Calculated properties

r²SCAN with HSE06 band edges predicts that C_N in Ba3ZnON2 (space group P4/mmm) has an ε(0/+1) − Ev of 0.57 eV, an Ec − ε(0/+1) of 0.73 eV, an ε(-1/0) − Ev of 0.82 eV and an Ec − ε(-1/0) of 0.47 eV.

r²SCAN-L gives HfNb2Mo (space group Immm) an atomic volume of 18.3 A^3/atom.

r2SCAN meta-GGA gives Ra2YbNbO6 (space group Fm-3m) a density-of-states mass of conduction electrons of 7.6 m_e, an effective density of states at the conduction band edge at 300 K of 5.3e+20 per cm³, a splitting between the lowest CB and the next like-spin CB of 2.30 eV, an energy offset to the CBM of the other spin channel of 2.26 eV, a mh of 2.8 m_e and a hole density-of-states effective mass of 3.0 m_e.

HSE06 hybrid DFT gives amorphous Ge31As8Se61 (remark: a learned potential made the glass) a calculated energy gap excluding band tails of 2.092 eV.

When Mg2GeO4 (olivine, Pnma) is measured, the density is 4.029 g/cm³ (single crystal, 298 K). r2SCAN meta-GGA gives Mg2GeO4 (space group P4122) a ρ of 4.27 g/cm3 and an atomisation energy per atom of 5.21 eV per atom.

r2SCAN meta-GGA predicts that BaGaSnH (space group P3m1) has a static dielectric constant ε0 of 20.3.

r2SCAN meta-GGA gives Zr2Ni3Pt3 (space group Pmmm) a σ_abs/V for a small spherical nanoparticle in water at λ = 400–700 nm of 7.2 μm²/μm³ and a σ_abs/V for a small spherical nanoparticle in water at λ = 700–1350 nm of 1.7 μm²/μm³.

r2SCAN meta-GGA predicts that SrCo2Ge2 (space group Fmmm) has a cell length a of 5.639 Å, a cell parameter along the b axis of 5.641 Å, a unit-cell parameter c of 10.98 Å, a ρ of 6.672 g/cm3, a ⟨dNN⟩ of 2.497 Å and an average distance d_avg from Sr to the 16 nearest atoms of 3.310 Å.

r2SCAN meta-GGA gives MnS2 (space group Pnnm) a S NQCC (absolute value) of 7.21 MHz and a max. NQR freq. (S) of 4.01 MHz.

HSE06 + SOC predicts that Cu2ZrTe3 (space group C2/m) has an undoped electrical conductivity over relaxation time along the best-conducting direction at 300 K of 0.10 ×10¹⁸ per Ω m s, an undoped electrical conductivity over relaxation time along the best-conducting direction at 600 K of 1.6 ×10¹⁸ per Ω m s, an undoped electrical conductivity over relaxation time along the best-conducting direction at 900 K of 4.8 ×10¹⁸ per Ω m s, an undoped electrical conductivity over relaxation time along the second principal axis at 300 K of 0.022 ×10¹⁸ per Ω m s, an undoped electrical conductivity over relaxation time along the second principal axis at 600 K of 0.35 ×10¹⁸ per Ω m s and an undoped electrical conductivity over relaxation time along the second principal axis at 900 K of 1.1 ×10¹⁸ per Ω m s.

PBE0 gives the Mg_In-Mg_In complex in c-In2O3 a complex binding energy for (Mg_In–Mg_In)^× from Mg_In^× + Mg_In^× (energy cost of separating the pair) of 1.39 eV and a complex binding energy for (Mg_In–Mg_In)′′ from Mg_In′ + Mg_In′ (energy cost of separating the pair) of -0.43 eV.

r²SCAN with HSE06 band edges gives O_i in V2O5 (space group Cc) (growth conditions most conducive to defect formation) (remark: further charges may be stable) a formation energy at the VBM for charge state +1 of 0.80 eV, a formation energy at the VBM for charge state 0 of 2.42 eV, a formation energy at the VBM for charge state -1 of 5.01 eV and a formation energy at the VBM for charge state -2 of 6.73 eV.

When Ba2YInSe5 (Cmc21) is measured, the band gap is 2.31 eV (powder, diffuse reflectance). HISS gives Ba2YInSe5 (space group P21) a calculated largest eigenvalue gap in the neighborhood of the Fermi level of 2.446 eV and a calculated HOMO-LUMO gap of 2.446 eV.

r2SCAN meta-GGA predicts that La3Y (space group I4/mmm) has an unscreened plasma frequency of 3.75 eV, an rms band velocity at the Fermi level of 3.47 ×10⁵ m/s, a figure of merit ρ0λ of 12.9 ×10⁻¹⁶ Ω m², a ħω_p,min of 3.73 eV, a maximum plasma frequency of 3.76 eV and a resistivity scaling figure of merit ρλ for the best axis of 12.5 ×10⁻¹⁶ Ω m².

r²SCAN+rVV10 gives a bcc tungsten(110)/tungsten carbide (11-20) junction, fit 2 an interface separation energy of 5.43 J m⁻², a shortest distance across the interface of 2.08 Å and a work function of W minus that of WC of 0.179 eV.

Boltzmann equation in r²SCAN gives KNbO2 (space group P6_3/mmc) (temperature: 300) an orientation-averaged phonon thermal conductivity at 300 K from r²SCAN Boltzmann transport calculations of 27.44 W m-1 K-1, a smallest principal value of the lattice thermal conductivity tensor at 300 K calculated with the r²SCAN functional of 10.09 W m-1 K-1, a lattice thermal conductivity anisotropy κ_max/κ_min at 300 K (r2SCAN) of 3.6, an average frequency-normalised phonon broadening at 300 K at the r2SCAN level of 0.7 % and a r2SCAN BTE coherent share of κ_lat at 300 K of 0.35 %.

PET-OMAD-S (machine-learned potential) predicts that Sc5AuCu4 (space group P4/mmm) has a C44 of 54.43 GPa, a ν (Hill average) of 0.308, a longitudinal wave velocity of the polycrystalline aggregate of 4.746 km s⁻¹, a transverse elastic wave velocity in the polycrystal of 2.498 km s⁻¹ and a Debye temperature (elastic) of 323.4 K.

PBEsol+DMFT at 600 K with a fixed double counting gives TiNb2C3 (space group C2/c) (double counting: fixed, bands: pbesol, kelvin: 600) a share of the density of states projected onto magnetic ions at the poorer gap edge in dynamical mean-field theory (0 if there is no gap or a wide band sets it) of 0.00 %.

r²SCAN+rVV10 gives Nb2NiSe5 (space group Cmcm) a product of resistivity and electron mean free path along the least favourable axis of 934 ×10⁻¹⁶ Ω m².

r2SCAN meta-GGA gives KAlP4O12 (space group C2/m) (absolute temperature 300 K) an upper cut-off frequency enclosing 90% of the integrated spectral thermal conductivity κ(ω) of 444 cm⁻¹.

r²SCAN+rVV10 gives Sr6IrN (space group C2/m) an exfoliation energy of 46.2 meV/Å², an energy of exfoliation of 272 meV atom⁻¹, a Fermi-level DOS of the isolated layer of 0.80 per eV per atom, a monolayer WF of 2.58 eV and an out-of-plane distance between a layer's outermost nuclei of 3.64 Å.

r²SCAN+U gives RbCoAsF6 (space group P1) a total magnetic moment per atom of 0.33 Bohr magnetons per atom.

r2SCAN meta-GGA predicts that CaMg6ZnO8 (space group P4/mmm) has a mh (∥ ab) of 0.94 m_e and a hole effective mass along the c axis of 2.2 m_e.

r²SCAN+rVV10 gives KNaNbBr6 (space group P-31c) an energy separation between the spin-up and spin-down valence band maxima of 1.81 eV and a width of the fully spin-polarized energy window above the CBM of 0.48 eV.

r2SCAN meta-GGA predicts that MgIrZn (space group Imma) has a principal component of the electric field gradient at the magnesium site of 0.90 ×10²¹ V/m², a Mg-site field-gradient asymmetry parameter of 0.68, a Mg NQCC (absolute value) of 4.31 MHz, a max. NQR freq. (Mg) of 1.20 MHz, a principal component of the electric field gradient at the zinc site of -11.3 ×10²¹ V/m² and a Zn-site field-gradient asymmetry parameter of 0.92.

HSE06 + SOC gives n-type carriers in Pd3V2S8 (space group P-3m1) a (PF/τ)_max (300 K) of 8.7 ×10¹⁰ W/(m K² s), a (PF/τ)_max (600 K) of 19 ×10¹⁰ W/(m K² s) and a (PF/τ)_max (900 K) of 27 ×10¹⁰ W/(m K² s).

r2SCAN meta-GGA predicts that Ac2AuO2 (space group I4/mmm) has a density of states at the Fermi energy including spin-orbit interaction of 0.35 per eV per atom.

r²SCAN+U predicts that Bi2MnTiO6 (space group R3) has a mass-specific isochoric heat capacity at 298 K of 0.333 J/(g K).

r²SCAN+rVV10 predicts that In4GaBi2 (space group Cmmm) has an In-5s N(EF) per eV per In atom of 0.15, an In-5p N(EF) per eV per In atom of 0.21, a Ga-4s N(EF) per eV per Ga atom of 0.15, a Ga-4p N(EF) per eV per Ga atom of 0.17, a Bi-6s N(EF) per eV per Bi atom of 0.036 and a Bi-6p N(EF) per eV per Bi atom of 0.58.

r2SCAN meta-GGA gives HfCo6Ga6 (space group Immm) a 5d-projected electron count per Hf site in the occupied bands of 3.2, an occupied Hf 5d band centre relative to EF of -2.93 eV, a 3d-projected electron count per Co site in the occupied bands of 7.8, an occupied Co 3d band centre relative to EF of -2.83 eV, a 4s-projected electron count per Ga site in the occupied bands of 1.1 and an occupied Ga 4s band centre relative to EF of -7.19 eV.

HSE06 hybrid DFT gives a vacancy of Be next to a vacancy of Be in wurtzite BeO (space group P63mc) (remark: v_Be–v_Be(+2) can rearrange into a lower defect; v_Be–v_Be can rearrange into a lower defect) a complex binding energy for p-type limit, EF = Ev (energy cost of separating the pair) of -0.27 eV.

r2SCAN meta-GGA predicts that BaGd2ZnO5 (space group Pnma) has an average volume of barium atoms by Bader partitioning of 23.3 Å³, an average volume of gadolinium atoms by Bader partitioning of 14.0 Å³, an average volume of zinc atoms by Bader partitioning of 9.6 Å³ and an average volume of oxygen atoms by Bader partitioning of 13.5 Å³.